wakefieldite (VYO₄), at 6 GPa; rev-vdW-DF2; volume: 13 Å³/atom; vs expt.: VYO4 (I41/amd) at ambient pressure: volume 13.28 Å³/atom (diffraction)
Dy₂GeI₂ in #164; r2SCAN+rVV10; hole mass (in the ab plane): 0.62 m_e; hole mass (along c): 8.6 m_e
AuGe₂SiP₄ in #42; r²SCAN; unscreened plasma energy of free electrons: 3.46 eV; least unscreened plasma energy over polarisations: 1.52 eV; lowest plasmon: 17.70 eV; sunlight absorbed by an opaque piece: 57 %; daylight through a 10 nm film: 32 %; width of hyperbolic range: 0.66 eV
CaPdVO5 in P-1; r²SCAN; vibrational free energy (50 K): 68 meV/atom; vibrational free energy (100 K): 66 meV/atom; vibrational free energy (200 K): 56 meV/atom; vibrational free energy (298 K): 39 meV/atom; vibrational free energy (600 K): -50 meV/atom; vibrational free energy (1000 K): -223 meV/atom
Fe₂TlBr₆Cl₂ in #147; r2SCAN+U+rVV10; magnetisation: 0.28 T
CdI2-type MnI₂; BEEF-vdW; spin moment of Mn: 4.50 μB; vs expt.: ordered moment 4.6 μB (hexagonal, for Mn, neutron diffraction)
YSrB₁₂ in #123; r²SCAN; states at the Fermi level: 0.070 per eV per atom
ordered Mg₀.₂Zn₀.₈Se₀.₂Te₀.₈ in #44, on the lattice of CdZn4SeTe4; r²SCAN; lowest optical phonon at the zone centre (negative if imaginary): 42.55 cm⁻¹; mean electronic relative permittivity: 6.965; long-wavelength refractive index (mean over directions): 2.639
PdSrAsO₆ in #149; r²SCAN; site moments (Pd): 0.22 μB; site moments (O): 0.11 μB
SrHf(BO3)2 in R-3, holes; HSE06 + SOC; highest power factor over relaxation time (300 K): 17 ×10¹⁰ W/(m K² s); highest power factor over relaxation time (600 K): 26 ×10¹⁰ W/(m K² s); highest power factor over relaxation time (900 K): 25 ×10¹⁰ W/(m K² s)
zircon-type ThGeO₄; r²SCAN; electrons per atom (filled shells, Th 6d): 1.3; band centre from the valence band top (filled shells, Th 6d): -2.70 eV; electrons per atom (filled shells, Th 5f): 0.6; band centre from the valence band top (filled shells, Th 5f): -1.70 eV; electrons per atom (filled shells, Ge 4s): 0.6; band centre from the valence band top (filled shells, Ge 4s): -6.44 eV
MnV₃Zr₂ in #166, Zr-site Nb, 1 in 8; GGA-PBEsol; density of states within about 0.4 eV of the Fermi level: 1.085 states/eV per atom
MnK₂GeF₆ in #148, -2% biaxial strain in the (0001) plane; HSE; computed band gap: 4.2 eV
Al₂CuAgS₄ in #121, Cu vacancy, in the growth that favours it most; r2SCAN with HSE06 band edges; formation energy with Fermi level at valence band top (charge 0): 0.55 eV; formation energy with Fermi level at valence band top (charge -1): 0.80 eV
TlScS2 in R-3m; r2SCAN shifted to the HSE06 gap; computed onset above band gap: 1.81 eV; onset of direct absorption at 10 per μm: 3.33 eV; direct absorption at 589 nm: 0.00 per μm; efficiency of an ideal solar cell 0.5 μm thick by direct absorption: 1.6 %
InZn₆Ag₆ in #71; r²SCAN; elastic constant (C11): 149 GPa; elastic constant (C12): 70.0 GPa; elastic constant (C13): 65.8 GPa; elastic constant (C22): 154 GPa; elastic constant (C23): 65.0 GPa; elastic constant (C33): 134 GPa
Al₂BeSiO₆ in #33; r²SCAN; volume: 8 Å³/atom
CuLaOS in #129, S-site N; r2SCAN with HSE06 band edges (remark: further charges may be stable); emission width at 300 K (electron capture at charge 0): 0.42 eV
V12Ga3Sb in Pmmm; r²SCAN; states at the Fermi level per eV per atom of its element (V 3d): 1.13; states at the Fermi level per eV per atom of its element (Ga 4s): 0.019; states at the Fermi level per eV per atom of its element (Ga 4p): 0.21; states at the Fermi level per eV per atom of its element (Sb 5s): 0.012; states at the Fermi level per eV per atom of its element (Sb 5p): 0.11
glassy Ni₀.₅₅Mo₀.₄₅; r²SCAN (remark: a learned potential made the glass; not converged); thermopower at 300 K: 1.3 μV/K
Fe4VSe5 in P4/n; r2SCAN+rVV10; computed band gap: 0.3 eV
TaNb2B6 in P6/mmm; r²SCAN; states at Fermi level with spin-orbit coupling: 0.35 per eV per atom; cohesive energy with spin-orbit coupling: 7.10 eV/atom
CdNaRbO₂ in #12; DFT-LDA; hole mass (harmonic mean over directions): 2.494 m_e
Pt₂NiF₁₁ in #72; r2SCAN+U+rVV10; density: 5.99 g/cm³